First-principles data

ScRh₃Sn₂ in #164
functional: r2SCAN meta-GGA
energy above the hull (EAH): 60 meV atom⁻¹
cohesive energy: 5.21 eV atom⁻¹
electronic density of states at the Fermi level N(EF): 0.63 per eV per atom
γ_bare: 8.88 mJ/(mol K²)
mass density: 9.79 g cm⁻³
DFT+SOC formation energy: -0.725 eV atom⁻¹

Mg₂Zr₃Au₃ in #193
functional: r2SCAN meta-GGA
energy above the hull (EAH): 6 meV atom⁻¹
cohesive energy: 4.37 eV atom⁻¹
electronic density of states at the Fermi level N(EF): 0.50 per eV per atom
γ_bare: 9.36 mJ/(mol K²)
mass density: 9.58 g cm⁻³
DFT+SOC formation energy: -0.566 eV atom⁻¹

NiAg₂Zn₅ in #139
functional: r2SCAN meta-GGA
energy above the hull (EAH): 47 meV atom⁻¹
cohesive energy: 2.30 eV atom⁻¹
electronic density of states at the Fermi level N(EF): 0.29 per eV per atom
γ_bare: 5.52 mJ/(mol K²)
mass density: 8.86 g cm⁻³

β-SrNH
functional: r2SCAN meta-GGA
vibrational contribution to the entropy at 50 K: 6.3 J/(mol K)
vibrational contribution to the entropy at 100 K: 20.7 J/(mol K)
vibrational contribution to the entropy at 200 K: 46.5 J/(mol K)
vibrational contribution to the entropy at 298 K: 66.3 J/(mol K)
vibrational contribution to the entropy at 600 K: 107.7 J/(mol K)
vibrational contribution to the entropy at 1000 K: 140.7 J/(mol K)

FeGa₃ in #136
functional: r2SCAN meta-GGA
isochoric molar heat capacity at 50 K: 24.8 J/(mol K)
isochoric molar heat capacity at 100 K: 58.0 J/(mol K)
isochoric molar heat capacity at 200 K: 84.4 J/(mol K)
isochoric molar heat capacity at 298 K: 92.4 J/(mol K)
isochoric molar heat capacity at 600 K: 97.6 J/(mol K)
isochoric molar heat capacity at 1000 K: 99.2 J/(mol K)

Sm₂Zn₆Ge₃ in #189
functional: r2SCAN meta-GGA
energy above the hull (EAH): 0.0 meV atom⁻¹
electronic density of states at the Fermi level N(EF): 0.13 per eV per atom
γ_bare: 3.4 mJ/(mol K²)
mass density: 7.56 g cm⁻³

AlNiP in P-6m2
functional: PBEsol+DMFT
Sommerfeld coefficient γ: 2.730 mJ/(mol K²)

β-NiAl
functional: PBEsol, quasi-harmonic to first order, at constant pressure, with the electrons' part, if any
isobaric heat capacity Cp at room temperature (PBEsol): 46.0 J/(mol K)
measured: heat capacity = 45.9 J/(mol K) (300 K)

TlY(BO3)2 in R-3
functional: a learned potential, quasi-harmonic to first order, at constant pressure, on a structure that the potential relaxed and DFT didn't
MLIP-predicted specific heat at constant pressure at room temperature: 163 J/(mol K)

Ca₃ScAl₈ in #156
functional: r2SCAN meta-GGA
energy above the hull (EAH): 42 meV atom⁻¹
cohesive energy: 3.61 eV atom⁻¹
electronic density of states at the Fermi level N(EF): 0.48 per eV per atom
γ_bare: 13.6 mJ/(mol K²)
mass density: 2.59 g cm⁻³

Pd9AuSn2 in P4/mmm
functional: PBEsol+DMFT
Sommerfeld coefficient γ: 11.46 mJ/(mol K²)

La₃MgAlSe₇ in #173
functional: r²SCAN+rVV10
vibrational contribution to the entropy at 50 K: 58 J/(mol K)
vibrational contribution to the entropy at 100 K: 169 J/(mol K)
vibrational contribution to the entropy at 200 K: 335 J/(mol K)
vibrational contribution to the entropy at 298 K: 445 J/(mol K)
vibrational contribution to the entropy at 600 K: 649 J/(mol K)
vibrational contribution to the entropy at 1000 K: 800 J/(mol K)

VSnSe₃Te in #8, on the lattice of VPtSe3Te
functional: PBEsol+DMFT
Sommerfeld coefficient γ: 30.120 mJ/(mol K²)

BaCoTeO6 in C2
functional: r²SCAN+U
vibrational contribution to the entropy at 50 K: 16.2 J/(mol K)
vibrational contribution to the entropy at 100 K: 49.5 J/(mol K)
vibrational contribution to the entropy at 200 K: 117.0 J/(mol K)
vibrational contribution to the entropy at 298 K: 175.5 J/(mol K)
vibrational contribution to the entropy at 600 K: 307.8 J/(mol K)
vibrational contribution to the entropy at 1000 K: 415.8 J/(mol K)

Zr₂PdGe₂(100) surface in #127, 6.6 Å film
functional: PBEsol+DMFT
Sommerfeld coefficient γ: 5.475 mJ/(mol K²)

Pb₂VO₄ in #139
functional: PBEsol+DMFT
Sommerfeld coefficient γ: 36.092 mJ/(mol K²)

Sc6Se2S3 in C2/m
functional: r2SCAN meta-GGA
energy above the hull (EAH): 53 meV atom⁻¹
cohesive energy: 5.26 eV atom⁻¹
electronic density of states at the Fermi level N(EF): 0.47 per eV per atom
γ_bare: 12.1 mJ/(mol K²)
mass density: 3.99 g cm⁻³

ScPtBi in #216
functional: PET-OMAD-S (machine-learned potential)
isotropically averaged linear thermal expansion coefficient (TEC) at room temperature: 10.44 ppm/K
Grüneisen constant γ at room temperature: 1.835
heat capacity at constant pressure (300 K): 72.99 J/(mol K)
S(298.15 K): 115.38 J/(mol K)

ZrTiCo₂ in #123, P4/mmm order with 67% unlike pairs
functional: PBEsol+DMFT
Sommerfeld coefficient γ: 20.896 mJ/(mol K²)

Sr₂InWO₆ in #14
functional: r²SCAN+U
vibrational contribution to the entropy at 50 K: 18 J/(mol K)
vibrational contribution to the entropy at 100 K: 66 J/(mol K)
vibrational contribution to the entropy at 200 K: 160 J/(mol K)
vibrational contribution to the entropy at 298 K: 235 J/(mol K)
vibrational contribution to the entropy at 600 K: 391 J/(mol K)
vibrational contribution to the entropy at 1000 K: 513 J/(mol K)

Fe₂Rh₅Pd in #139
functional: r2SCAN meta-GGA
energy above the hull (EAH): 41 meV atom⁻¹
cohesive energy: 5.17 eV atom⁻¹
electronic density of states at the Fermi level N(EF): 0.73 per eV per atom
γ_bare: 13.84 mJ/(mol K²)
mass density: 11.16 g cm⁻³

ScAuSi in #189
functional: r2SCAN meta-GGA
energy above the hull (EAH): 9 meV atom⁻¹
cohesive energy: 4.84 eV atom⁻¹
electronic density of states at the Fermi level N(EF): 0.22 per eV per atom
γ_bare: 1.53 mJ/(mol K²)
mass density: 8.61 g cm⁻³
DFT+SOC formation energy: -0.820 eV atom⁻¹

Co₂ZnGa in #139
functional: r2SCAN meta-GGA
energy above the hull (EAH): 49 meV atom⁻¹
cohesive energy: 3.51 eV atom⁻¹
electronic density of states at the Fermi level N(EF): 0.54 per eV per atom
γ_bare: 5.12 mJ/(mol K²)
mass density: 8.94 g cm⁻³

MgYRh₂Si₂ in #12
functional: PBEsol+DMFT
Sommerfeld coefficient γ: 6.324 mJ/(mol K²)

YbNiSn in #62
functional: r2SCAN meta-GGA
energy above the hull (EAH): 0.0 meV atom⁻¹
cohesive energy: 3.90 eV atom⁻¹
electronic density of states at the Fermi level N(EF): 1.00 per eV per atom
γ_bare: 7.08 mJ/(mol K²)
mass density: 9.68 g cm⁻³
DFT+SOC formation energy: -0.611 eV atom⁻¹
measured: Sommerfeld coefficient = 300 mJ/(mol K²)

Co2NiSb6 in P-31m
functional: r2SCAN meta-GGA
energy above the hull (EAH): 107 meV atom⁻¹
cohesive energy: 3.32 eV atom⁻¹
electronic density of states at the Fermi level N(EF): 0.48 per eV per atom
γ_bare: 10.08 mJ/(mol K²)
mass density: 8.05 g cm⁻³
DFT+SOC formation energy: -0.052 eV atom⁻¹

Ni₂ScTe₃ in #11
functional: r²SCAN+rVV10
energy above the hull (EAH): 100 meV atom⁻¹
cohesive energy: 4.20 eV atom⁻¹
electronic density of states at the Fermi level N(EF): 0.66 per eV per atom
γ_bare: 9.36 mJ/(mol K²)
mass density: 6.31 g cm⁻³
DFT+SOC formation energy: -0.600 eV atom⁻¹

Ta₂Ir₂GaSb in #122
functional: r2SCAN meta-GGA
vibrational contribution to the entropy at 50 K: 16.8 J/(mol K)
vibrational contribution to the entropy at 100 K: 64.8 J/(mol K)
vibrational contribution to the entropy at 200 K: 147.0 J/(mol K)
vibrational contribution to the entropy at 298 K: 202.2 J/(mol K)
vibrational contribution to the entropy at 600 K: 304.2 J/(mol K)
vibrational contribution to the entropy at 1000 K: 379.8 J/(mol K)

LaNi₃PdGa in #10
functional: r2SCAN meta-GGA
energy above the hull (EAH): 0.0 meV atom⁻¹
cohesive energy: 4.67 eV atom⁻¹
electronic density of states at the Fermi level N(EF): 0.39 per eV per atom
γ_bare: 5.46 mJ/(mol K²)
mass density: 8.78 g cm⁻³

BaCuAs in P-6m2
functional: DFT (PBEsol)
lowest optical phonon frequency at Γ (imaginary shown as negative): 99.99 cm^-1
isotropically averaged linear thermal expansion coefficient (TEC) at room temperature: 14.66 ppm/K
linear thermal expansivity normal to the c-axis at room temperature: 12.30 ppm/K
linear thermal expansion coefficient parallel to the c axis at room temperature: 19.38 ppm/K
Grüneisen constant γ at room temperature: 1.546
heat capacity at constant pressure (300 K): 73.98 J/(mol K)

Mg₄RuGa₅ in #107
functional: r2SCAN meta-GGA
energy above the hull (EAH): 105 meV atom⁻¹
cohesive energy: 2.90 eV atom⁻¹
electronic density of states at the Fermi level N(EF): 0.17 per eV per atom
γ_bare: 4.1 mJ/(mol K²)
mass density: 4.74 g cm⁻³

iron-silicon-boron-phosphorus amorphous alloy (80 at.% Fe, 7 at.% Si, 8 at.% B and 5 at.% P)
functional: r2SCAN meta-GGA
remark: a learned potential made the glass
vibrational entropy S_vib at room temperature: 3.19 k_B per atom
ZPE: 43.9 meV atom⁻¹